DFT results

When CuGaO2 (R-3m) is measured, the highest zone-centre phonon is 729 cm⁻¹ (rhombohedral delafossite, Raman spectroscopy). According to a learned potential, harmonic, on a structure that the potential relaxed and DFT didn't, CuGaO2 (R-3m) has a lowest Γ-point optical phonon frequency from a machine-learned potential (negative if imaginary) of 131 cm-1, an ω_max(Γ) (MLIP, no LO-TO splitting) of 753 cm-1, a lowest cell-doubling zone-boundary phonon frequency (MLIP, imaginary modes shown as negative) of 48 cm-1, a largest imaginary phonon frequency from a machine-learning potential (given as negative, 0 if none) of 0 cm-1, an upper limit of the phonon spectrum predicted by an ML potential of 796 cm-1 and a ⟨ω_ph⟩ (ML potential) of 361 cm-1.
According to PET-MAD, harmonic, on a structure that the potential relaxed and DFT didn't, Ta5Ge (tantalum germanide) (P-3c1) has a lowest Γ-point optical phonon frequency from a machine-learned potential (negative if imaginary) of 78 cm-1, an ω_max(Γ) (MLIP, no LO-TO splitting) of 225 cm-1, a lowest cell-doubling zone-boundary phonon frequency (MLIP, imaginary modes shown as negative) of 44 cm-1, a largest imaginary phonon frequency from a machine-learning potential (given as negative, 0 if none) of 0 cm-1, an upper limit of the phonon spectrum predicted by an ML potential of 225 cm-1 and a ⟨ω_ph⟩ (ML potential) of 133 cm-1.